Cr3N [P6322] by r²SCAN -> volume 10.0 Å³ per atom
AlInP₂(001) [zincblende (100)]/SrBi₂Ta₂O₉(100) interface by r2SCAN+rVV10 with HSE06 band edges -> valence offset (film less substrate) 2.21 eV, conduction offset (film less substrate) 0.657 eV
LaPd₂Ga₂ [P4/nmm] by r²SCAN -> unscreened plasma energy of free electrons 4.45 eV, least unscreened plasma energy over polarisations 2.93 eV, lowest plasmon 12.50 eV, plasmonic quality −ε1/ε2 at 633 nm 0.68, sunlight absorbed by an opaque piece 34 %, daylight through a 10 nm film 38 %
Ba2VO2F5 [P-1] by r²SCAN -> elastic constant (C45) 0.7 GPa, elastic constant (C46) -3.2 GPa, elastic constant (C56) 1.6 GPa
tetragonal SrSnO3 [I4/mcm], V on Sn's site, in the growth that favours it most by r2SCAN with HSE06 band edges -> formation energy with Fermi level in mid gap 0.20 eV
Ge_(Ga,In) at the TiN(001)/In₀.₅Ga₀.₅As(001) interface, 1.44·10¹⁴ at./cm² by HSE06 (remark: the Fermi level reaches a band edge; an idealized interface; the same calculation in r2SCAN failed its lab check on Si and Ge) -> electron barrier -0.34 eV, hole barrier 0.97 eV
Mn₂Pd₃ [I4/mmm] by r²SCAN -> colour CIELAB (L*) 83, colour CIELAB (a*) -1, colour CIELAB (b*) 0.00, colour CIELAB (C*) 1
melt-quenched amorphous Ge₁₅As₃₀Sb₁₃Te₄₂ by r2SCAN with HSE06's shift (remark: a learned potential made the glass) -> refractive index at 1550 nm 4.648
InAl₂P₃ [I4̄m2] by r²SCAN -> lattice constant a 3.965 Å, lattice constant c 16.86 Å, density 3.280 g/cm³, mean distance to the nearest neighbour 2.404 Å
Yb₃GeO [Pnma] by r²SCAN -> plasma frequency 0.87 eV, rms Fermi velocity 1.75 ×10⁵ m/s, resistivity times mean free path 138 ×10⁻¹⁶ Ω m², lowest plasma frequency 0.87 eV, highest plasma frequency 0.88 eV, resistivity times mean free path along best axis 137 ×10⁻¹⁶ Ω m²
C16H12N2NiO5 [P-1] by r2SCAN+rVV10 -> electron density of states mass 5.4 m_e, effective density of conduction states at 300 K 3.2e+20 per cm³, distance to the next conduction band of its spin 0.07 eV, hole density of states mass 19 m_e, effective density of valence states at 300 K 2.1e+21 per cm³, distance to the next valence band of its spin 0.43 eV
Ca₁₁AlAs₉ [Iba2] by r²SCAN -> electrons per atom (filled shells, Al 3p) 2.0, electrons per atom (filled shells, As 4s) 1.7, band centre from the valence band top (filled shells, As 4s) -9.82 eV, electrons per atom (filled shells, As 4p) 4.7, band centre from the valence band top (filled shells, As 4p) -1.71 eV
Ba₃PaTi₂O₉ [P3̄m1] by r²SCAN -> mean Bader charge (Ba) 1.57 e, mean Bader charge (Pa) 2.83 e, mean Bader charge (Ti) 2.20 e, mean Bader charge (O) -1.33 e
SrCu₂SiS₄ [I4̄2m], (001)-plane biaxial strain: +2.4% by HISS (remark: without LO-TO splitting) -> top optical phonon 540 cm⁻¹
Y3RhAg2In3 [P-62m] by r²SCAN -> field gradient Vzz (Y) 1.25 ×10²¹ V/m², field gradient's asymmetry (Y) 0.68, field gradient Vzz (Rh) 5.55 ×10²¹ V/m², field gradient's asymmetry (Rh) 0.00, field gradient Vzz (Ag) 9.52 ×10²¹ V/m², field gradient's asymmetry (Ag) 0.00
Sr₂Mn₃(HPO₄)₂(PO₄)₂ [P2₁/c] by r2SCAN+U -> mean Bader basin volume (Sr) 17.2 Å³, mean Bader basin volume (Mn) 10.4 Å³, mean Bader basin volume (H) 1.1 Å³, mean Bader basin volume (P) 2.8 Å³, mean Bader basin volume (O) 15.4 Å³
ZnSb2O6 [P42/mnm] by HSE06, corrected for spin-orbit coupling -> computed least direct gap 2.86 eV [experiment: band gap 3.35 eV (powder, UV-vis diffuse reflectance)]
SrZn2SnGe [I4mm] by HISS -> volume 22.5 Å³ per atom
Fe₇Ir [P4/mmm] by r²SCAN -> plasma frequency 5.11 eV, rms Fermi velocity 4.33 ×10⁵ m/s, resistivity times mean free path 10.5 ×10⁻¹⁶ Ω m², lowest plasma frequency 5.04 eV, highest plasma frequency 5.26 eV, resistivity times mean free path along best axis 10.3 ×10⁻¹⁶ Ω m²
VIr₂Pd [Ama2] by r²SCAN -> field gradient Vzz (V) 2.72 ×10²¹ V/m², field gradient's asymmetry (V) 0.57, quadrupole coupling size (V) 3.42 MHz, highest NQR line (V) 0.708 MHz, field gradient Vzz (Pd) 2.26 ×10²¹ V/m²
BaMg₂Au₄Zn [R3̄m] by r²SCAN -> volume 21.7 Å³ per atom
rock-salt GdAs by rVV10 -> energy of formation -1.51 eV per atom [experiment: formation enthalpy -74.4 kcal/mol (NaCl structure)]
BaSr2LaIn4 [I4/mmm] by HSEsol -> computed band gap 0.00 eV
TiPd₄Al₃ [R3̄m] by r²SCAN -> mean Bader basin volume (Ti) 9.5 Å³, mean Bader basin volume (Pd) 21.4 Å³, mean Bader basin volume (Al) 7.3 Å³